{"formula": "BaFI (PbFCl type, P4/nmm, 6 atoms per cell, single crystal, X-ray diffraction)", "source": "lab-measured", "unit cell volume [Å³]": 172}
{"formula": "PuSi2 (α, ThSi2 type, I41/amd, Z = 4, Si-rich limit of variable composition, X-ray diffraction)", "source": "lab-measured", "unit cell volume [Å³]": 216}
{"formula": "KCl (rock salt, Fm-3m, Z = 4)", "source": "lab-measured", "unit cell volume [Å³]": 248}
{"formula": "C5H4ON2Cl2 (Cmce, Z = 8, 100 K, diffraction)", "source": "lab-measured", "unit cell volume [Å³]": 1400}
{"formula": "S (Fddd, 128 atoms per cell, diffraction)", "source": "lab-measured", "unit cell volume [Å³]": 3240}
{"formula": "V3Sn (Pm-3n, 8 atoms per cell, polycrystal, powder X-ray diffraction)", "source": "lab-measured", "unit cell volume [Å³]": 124}
{"formula": "GaP (sphalerite, F-43m, 8 atoms per cell)", "source": "lab-measured", "unit cell volume [Å³]": 161}
{"formula": "PbF2 (β, fluorite, Fm-3m, 12 atoms per cell, 298 K)", "source": "lab-measured", "unit cell volume [Å³]": 208}
{"formula": "YbInAu (Fe2P type, P-62m, 9 atoms per cell, X-ray powder diffraction)", "source": "lab-measured", "unit cell volume [Å³]": 207}
{"formula": "Ta2VC2 (R-3m, hexagonal axes, Z = 3, powder)", "source": "lab-measured", "unit cell volume [Å³]": 175}
{"formula": "FeS2 (pyrite, Pa-3, Z = 4)", "source": "lab-measured", "unit cell volume [Å³]": 158}
{"formula": "SbHSF10 (P21/c, 52 atoms per cell, 130 K, diffraction)", "source": "lab-measured", "unit cell volume [Å³]": 726}
{"formula": "Ba2Nd2Fe4O11 (Pmna, Z = 2, diffraction)", "source": "lab-measured", "unit cell volume [Å³]": 484}
{"formula": "Mg3Sb2 (α, P-3m1, 5 atoms per cell)", "source": "lab-measured", "unit cell volume [Å³]": 131}
{"formula": "KPrP4O12 (P21, Z = 2, 296 K, diffraction)", "source": "lab-measured", "unit cell volume [Å³]": 494}
{"formula": "KBe3ZnF9 (P-6c2, 28 atoms per cell, diffraction)", "source": "lab-measured", "unit cell volume [Å³]": 361}
{"formula": "LaNiIn (Fe2P type, P-62m, Z = 3)", "source": "lab-measured", "unit cell volume [Å³]": 202}
{"formula": "PbCSNCl (Pnma, 20 atoms per cell, 293 K, diffraction)", "source": "lab-measured", "unit cell volume [Å³]": 415}
{"formula": "C3H4O3N (P-1, 44 atoms per cell, 120 K, diffraction)", "source": "lab-measured", "unit cell volume [Å³]": 389}
{"formula": "YNi2Si2 (I4/mmm, Z = 2, powder X-ray diffraction)", "source": "lab-measured", "unit cell volume [Å³]": 150}
{"formula": "SiC (α, P63mc, Z = 6, 298 K)", "source": "lab-measured", "unit cell volume [Å³]": 124}
{"formula": "YNiSn (Pnma, Z = 4, diffraction)", "source": "lab-measured", "unit cell volume [Å³]": 244}
{"formula": "C6H5O2N2I (P-1, Z = 2, 150 K, diffraction)", "source": "lab-measured", "unit cell volume [Å³]": 385}
{"formula": "Ca3BiN (Pm-3m, Z = 1, powder X-ray diffraction)", "source": "lab-measured", "unit cell volume [Å³]": 117}
{"formula": "C5H8O2N4 (Pca21, 76 atoms per cell, 100 K, diffraction)", "source": "lab-measured", "unit cell volume [Å³]": 713}
{"formula": "CoTiO3 (ilmenite, R-3, hexagonal axes, Z = 6)", "source": "lab-measured", "unit cell volume [Å³]": 309}
{"formula": "YHg (Pm-3m, 2 atoms per cell, diffraction)", "source": "lab-measured", "unit cell volume [Å³]": 50}
{"formula": "Cr2H10C2N2O7 (C2/c, 92 atoms per cell, 293 K, diffraction)", "source": "lab-measured", "unit cell volume [Å³]": 868}
{"formula": "FeCr2O4 (spinel, Fd-3m, 56 atoms per cell)", "source": "lab-measured", "unit cell volume [Å³]": 588}
{"formula": "TaPd3 (P63/mmc, 40 atoms per cell, diffraction)", "source": "lab-measured", "unit cell volume [Å³]": 592}
{"formula": "USnIr (Fe2P type, P-62m, Z = 3, X-ray diffraction)", "source": "lab-measured", "unit cell volume [Å³]": 189}
{"formula": "Sm2CuO4 (I4/mmm, 14 atoms per cell, 298 K, powder XRD)", "source": "lab-measured", "unit cell volume [Å³]": 184}